r²SCAN+rVV10 predicts that the (301) face of trifluorosulfonium tetrafluoroborate ((SF3)(BF4)) in I222 has a surface energy of 0.07 J m-2.
r2SCAN predicts that Ca3TiO5 in C2/m has a crystal density of 3.24 g/cm3, a decomposition energy (negative if stable) of 47 meV per atom and a cohesive energy (E_coh) of 6.10 eV atom⁻¹.
HSE06 gives Al5Sb3Te3 in Cm a theoretical VBM–CBM gap of 1.70 eV.
r2SCAN gives magnesium orthogermanate (Mg2GeO4) in P-3m1 an average volume per atom of 11.0 Å3/atom. Experimentally, Mg2GeO4 (Fd-3m) has a volume of 10.01 Å³/atom (diffraction).
r²SCAN+rVV10 gives Sr6P2NSe in P21/c a saturation magnetization of 0.038 T and a degree of spin polarisation at the Fermi energy of 84 %.
HSE06 with spin–orbit coupling gives holes in Cu2BeSnSe4 in I-4 a Seebeck coefficient at 300 K and a carrier concentration of 1e+18 cm⁻³ of 515 uV/K, a Seebeck coefficient at 300 K and a carrier concentration of 1e+19 cm⁻³ of 320 uV/K, a Seebeck coefficient at 300 K and a carrier concentration of 1e+20 cm⁻³ of 148 uV/K and a Seebeck coefficient at 300 K and a carrier concentration of 1e+21 cm⁻³ of 60 uV/K.
r2SCAN gives the random-alloy phase of CoGa0.233Zr0.767 in Pm-3m a mean Co–Ga NN distance of 2.69 Å and a mean Co–Zr NN distance of 2.72 Å.
r2SCAN predicts that rhombohedral KNbO3 in R3m has a shear modulus of 41.2 GPa, a Young's modulus of 111 GPa, a ν of 0.35, a crystal density of 4.59 g/cm3, an inverse volume compressibility of 124 GPa and a Ranganathan–Ostoja-Starzewski anisotropy index of 8.1. Measurements on KNbO3 (Amm2) find a density of 4.59 g/cm³ (298 K). Measurements on KNbO3 (perovskite, Amm2) find a bulk modulus of 138 GPa.
r²SCAN+rVV10 gives Dy4Sb3 in I-43d a bulk modulus K of 76 GPa.
r²SCAN+U+rVV10 predicts that MnAlBr6 in C2/m has an Al quadrupolar coupling constant CQ (absolute value) of 6.07 MHz and a highest Al NQR frequency of 1.81 MHz.
r2SCAN gives AuAlS2 in Cc an energy above the hull (EAH) of 70 meV per atom, a cohesive energy (E_coh) of 4.02 eV atom⁻¹, a crystal density of 5.48 g/cm3 and a formation energy per atom including spin-orbit coupling of -0.777 eV atom⁻¹.
r2SCAN gives AgAl4 in I4/mmm a formation energy per atom of 0.01 eV atom⁻¹.